{"formula": "monoclinic C₁₄H₁₈Ag₂Cl₄P₂", "sg": "C2/m, #12", "xc": "rVV10", "V/N [Å³ per atom]": 12.1}
{"formula": "monoclinic CuNiS₄", "sg": "C2/c, #15", "xc": "r2SCAN+rVV10", "V/N [Å³ per atom]": 17.8}
{"formula": "trigonal HfV₃Si₂C₂", "sg": "P3m1, #156", "xc": "r2SCAN+SOC", "V/N [Å³ per atom]": 12.2}
{"formula": "monoclinic CsCrV₂O₇", "sg": "P2/c, #13", "xc": "r2SCAN+U", "V/N [Å³ per atom]": 13.3}
{"formula": "monoclinic Rb₃TbHo₂Se₆", "sg": "C2/m, #12", "xc": "r2SCAN+rVV10", "V/N [Å³ per atom]": 29.9}
{"formula": "cubic Li₂RhGa", "sg": "F-43m, #216", "xc": "LAK", "V/N [Å³ per atom]": 13.7, "experiment": "volume 13.72 Å³/atom (diffraction)"}
{"formula": "tetragonal Zr₂N", "sg": "I4₁/amd, #141", "case": "biaxially strained by +1.5% in the (001) plane", "xc": "HSE06", "V/N [Å³ per atom]": 16.5}
{"formula": "orthorhombic RbLaTeCl₂", "sg": "Cmcm, #63", "xc": "r2SCAN+rVV10", "V/N [Å³ per atom]": 36.1}
{"formula": "orthorhombic MgSnO₃", "sg": "Pnma, #62", "xc": "r2SCAN+D3(BJ)-ATM", "V/N [Å³ per atom]": 10.9}
{"formula": "tetragonal Ba₂AuAg₃Ge₄", "sg": "P-4m2, #115", "case": "3 GPa", "xc": "PET-OMat-S (machine-learned potential)", "V/N [Å³ per atom]": 22.7}
{"formula": "monoclinic Sc₂MgHfP₄", "sg": "P2/m, #10", "xc": "r2SCAN", "V/N [Å³ per atom]": 18.7}
{"formula": "Pb3ZnSTe3", "sg": "R3m", "xc": "r2SCAN", "V/N [Å³ per atom]": 36.6}
{"formula": "Ti4AlSb", "sg": "C2/m", "xc": "MACE-MPA-0 (machine-learned potential)", "V/N [Å³ per atom]": 17.5}
{"formula": "orthorhombic NiAl", "sg": "Pmmn, #59", "xc": "r2SCAN", "V/N [Å³ per atom]": 11.9, "experiment": "NiAl (Pm-3m): volume 11.96 Å³/atom (diffraction)"}
{"formula": "monoclinic BaCa₃Zn₄Ge₄", "sg": "C2/m, #12", "xc": "HSE06", "V/N [Å³ per atom]": 23.6}
{"formula": "La3Ni2O7", "sg": "Cmcm", "xc": "r2SCAN+U", "V/N [Å³ per atom]": 12.7, "experiment": "volume 12.56 Å³/atom (diffraction)"}
{"formula": "Ga2AlB2N5", "sg": "Imm2", "xc": "rVV10", "V/N [Å³ per atom]": 9.1}
{"formula": "orthorhombic Mn₂Ir₅Rh₅", "sg": "Pmma, #51", "case": "m/n superlattice, m = 2, n = 2", "xc": "MACE-MPA-0 (machine-learned potential)", "V/N [Å³ per atom]": 14.1}
{"formula": "triclinic YTi₄N₅", "sg": "P1, #1", "xc": "r2SCAN", "V/N [Å³ per atom]": 11.0}
{"formula": "orthorhombic La₂RhPd", "sg": "Amm2, #38", "xc": "r2SCAN", "V/N [Å³ per atom]": 24.5}
{"formula": "tetragonal Al₆P₃As₂Sb", "sg": "P-4m2, #115", "xc": "PET-MAD-S 1.6 (machine-learned potential)", "V/N [Å³ per atom]": 22.7}
{"formula": "monoclinic CaPbCdO₂Cl₂", "sg": "Cm, #8", "xc": "r2SCAN", "V/N [Å³ per atom]": 20.8}
{"formula": "tetragonal ScTi₂GaC", "sg": "P4/mmm, #123", "xc": "r2SCAN", "V/N [Å³ per atom]": 15.3}
{"formula": "cassiterite (SnO₂)", "case": "biaxially strained by +3% in the (100) plane", "xc": "HSE06", "V/N [Å³ per atom]": 12.3, "experiment": "unstrained SnO2 (P42/mnm): volume 11.97 Å³/atom (diffraction)"}